First-principles data

## Na$_3$CoN$_6$O$_{12}$ [R$\bar{3}$]
r2SCAN+U results
remark: without LO-TO splitting
maximum zone-center phonon frequency (no LO-TO splitting): 1509 cm⁻¹

## Ti$_2$ThO$_6$ [C2/m]
r2SCAN results
remark: without LO-TO splitting
maximum zone-center phonon frequency (no LO-TO splitting): 763 cm⁻¹
expt.: highest zone-centre phonon 765 cm⁻¹ (brannerite (monoclinic), ceramic, Raman spectroscopy)

## RhAsTe [P213]
r2SCAN results
remark: without LO-TO splitting
maximum zone-center phonon frequency (no LO-TO splitting): 245 cm⁻¹

## Ag2InBiCl6 [R3], on the lattice of Na2InBiCl6
PBEsol results
remark: without LO-TO splitting
maximum zone-center phonon frequency (no LO-TO splitting): 245 cm⁻¹

## scheelite-type ScVO4 [I41/a]
r2SCAN results
remark: without LO-TO splitting
maximum zone-center phonon frequency (no LO-TO splitting): 839 cm⁻¹
expt.: highest zone-centre phonon 826.1 cm⁻¹ (powder, Raman)

## AgAuZrMg [F$\bar{4}$3m]
HSE06 results
remark: without LO-TO splitting
maximum zone-center phonon frequency (no LO-TO splitting): 238 cm⁻¹

## AlScN$_2$ [Pmn2$_1$]
r2SCAN results
remark: without LO-TO splitting
maximum zone-center phonon frequency (no LO-TO splitting): 714 cm⁻¹

## ZnLi$_2$Br$_2$I$_2$ [P1]
PBEsol results
remark: without LO-TO splitting
maximum zone-center phonon frequency (no LO-TO splitting): 330 cm⁻¹

## Pt$_3$ReO$_6$ [Cmmm]
PBEsol results
remark: without LO-TO splitting
maximum zone-center phonon frequency (no LO-TO splitting): 649 cm⁻¹

## PdPtZrY [F$\bar{4}$3m]
PBEsol results
remark: without LO-TO splitting
maximum zone-center phonon frequency (no LO-TO splitting): 184 cm⁻¹

## Al$_2$PAsO$_8$ [Cmmm]
LDA results
remark: without LO-TO splitting
maximum zone-center phonon frequency (no LO-TO splitting): 878 cm⁻¹

## Pd$_3$Co [P4/mmm], biaxial ε$_∥$ = -1%, (001) plane
HSE06 results
remark: without LO-TO splitting
maximum zone-center phonon frequency (no LO-TO splitting): 241 cm⁻¹

## SrTeO3 [P21/c]
r2SCAN results
remark: without LO-TO splitting
maximum zone-center phonon frequency (no LO-TO splitting): 769 cm⁻¹

## RhV$_2$ [Fd$\bar{3}$m]
PET-OMat-S (machine-learned potential) results
remark: without LO-TO splitting
maximum zone-center phonon frequency (no LO-TO splitting): 437 cm⁻¹

## KFeS$_2$O$_8$ [C2/m]
r2SCAN+U results
remark: without LO-TO splitting
maximum zone-center phonon frequency (no LO-TO splitting): 1280 cm⁻¹
expt.: highest zone-centre phonon 1249 cm⁻¹ (powder, FTIR absorption in a KBr pellet)

## GaZn$_2$SrGe [Imm2]
PET-MAD-S 1.6 (machine-learned potential) results
remark: without LO-TO splitting
maximum zone-center phonon frequency (no LO-TO splitting): 212 cm⁻¹

## V$_2$B$_3$ [Cmcm]
r2SCAN results
remark: without LO-TO splitting
maximum zone-center phonon frequency (no LO-TO splitting): 934 cm⁻¹

## Sc2CoNiO6 [P21/c]
MACE-MPA-0 (machine-learned potential) results
remark: without LO-TO splitting
maximum zone-center phonon frequency (no LO-TO splitting): 535 cm⁻¹

## Zn2TiF8 [C2/m]
r2SCAN results
remark: without LO-TO splitting
maximum zone-center phonon frequency (no LO-TO splitting): 641 cm⁻¹

## Mg2AgH5 [Cmcm]
PBEsol results
remark: without LO-TO splitting
maximum zone-center phonon frequency (no LO-TO splitting): 1763 cm⁻¹

## GaRh$_3$Sc$_2$ [P$\bar{3}$m1]
PBEsol results
remark: without LO-TO splitting
maximum zone-center phonon frequency (no LO-TO splitting): 278 cm⁻¹

## CaLi [Pm-3m]
SevenNet-0 (machine-learned potential) results
remark: without LO-TO splitting
maximum zone-center phonon frequency (no LO-TO splitting): 183 cm⁻¹

## Ba2Te2SeS [P1], +1.2% biaxial strain in the (001) plane
PET-OMat-S (machine-learned potential) results
remark: without LO-TO splitting
maximum zone-center phonon frequency (no LO-TO splitting): 297 cm⁻¹

## SnTaBa$_2$O$_6$ [P4/mmm]
PBEsol results
remark: without LO-TO splitting
maximum zone-center phonon frequency (no LO-TO splitting): 654 cm⁻¹